[r2SCAN+D3(BJ)] SbOCl2Br [C2/m]: volume per atom = 24.1 Å3/atom
[GGA-PBEsol] NbCu3 [Pm-3m]: volume per atom = 13.4 Å3/atom
[r²SCAN] cubic Laves phase YCo2 [Fd-3m]: volume per atom = 15.4 Å3/atom [experiment: volume = 15.65 Å³/atom (diffraction)]
[r²SCAN] Sr2ScPd3Sb4 [P-4m2]: volume per atom = 24.5 Å3/atom
[HSE] Fe2AgIn3 [P4/mmm] (remark: doubtful: it relaxed to a cell whose proportions differ from the given one's by over 8%): volume per atom = 18.8 Å3/atom
[r²SCAN] Ca4PtAg [C2/c], +2.4% biaxial strain parallel to (001): volume per atom = 31.0 Å3/atom
[PET-OMat-S (machine-learned potential)] AgCu3In [P-1]: volume per atom = 15.3 Å3/atom
[r²SCAN] BeHg2Zn2Se5 [I-4m2], -1.2% uniaxial strain along [100]: volume per atom = 23.9 Å3/atom
[r²SCAN] Mg2HfIr3 [Cmmm]: volume per atom = 15.6 Å3/atom
[rev-vdW-DF2] FeSi4O4 [Cmmm]: volume per atom = 11.8 Å3/atom
[r2SCAN+rVV10] Cs2UNp2Te6 [C2/m]: volume per atom = 43.3 Å3/atom
[r²SCAN] Nb3Al2C [P4_132]: volume per atom = 14.9 Å3/atom
[GGA-PBEsol] thortveitite-type Co2P2O7, parallel spin alignment: volume per atom = 10.6 Å3/atom [experiment: Co2P2O7 (C2/m): volume = 11.36 Å³/atom (298 K, diffraction)]
[r²SCAN] In3Ga2Bi5 [P4/mmm]: volume per atom = 28.0 Å3/atom
[r²SCAN] HfNi2Pd [P4/mmm]: volume per atom = 13.7 Å3/atom
[r2SCAN+U] SrCoF6 [C2/m]: volume per atom = 12.2 Å3/atom
[DFT-LDA] La2SbTe [P4/mmm]: volume per atom = 32.6 Å3/atom
[r²SCAN] V3Mn [Cmmm]: volume per atom = 12.4 Å3/atom
[HSE] inverse perovskite Sr3GeO [Pnma]: volume per atom = 25.8 Å3/atom [experiment: volume = 25.73 Å³/atom (diffraction)]
[r2SCAN+rVV10] In [P-3m1], spin-paired calculation: volume per atom = 26.2 Å3/atom [experiment: In (I4/mmm): volume = 26.02 Å³/atom (diffraction)]
[PET-OMat-S+D3(BJ) (machine-learned potential)] Sr4Hf3O10 [I4/mmm], under 15 GPa pressure: volume per atom = 13.3 Å3/atom
[r2SCAN+rVV10] ScAlN2 [P6_3mc]: volume per atom = 11.2 Å3/atom
[r2SCAN+rVV10] Tl3PaGe2Te6 [C2/m]: volume per atom = 32.6 Å3/atom
[rev-vdW-DF2] Hf2SnS4Se2 [P-3m1]: volume per atom = 23.5 Å3/atom
[MACE-MPA-0 (machine-learned potential)] Ti2InAl [P4/mmm], +0.8% biaxial strain in the (100) plane: volume per atom = 17.7 Å3/atom
[r²SCAN] Rb2CuCl2F4 [I4/mmm]: volume per atom = 18.6 Å3/atom
[TM] WRh2 [I4/mmm]: volume per atom = 14.4 Å3/atom
[r²SCAN] Ta3Ru [Fm-3m]: volume per atom = 16.7 Å3/atom
[r²SCAN] AgGa0.625Al0.375Se2 [I-42d], random-alloy phase: volume per atom = 24.8 Å3/atom
[r²SCAN] LaSc2MgCu4 [R-3m]: volume per atom = 19.1 Å3/atom
[rVV10] InGeCrF6 [P3], uniaxial strain ε = -1.5% along [11-20]: volume per atom = 16.4 Å3/atom
[r²SCAN] Rh2CuAl3 [Cmmm]: volume per atom = 13.2 Å3/atom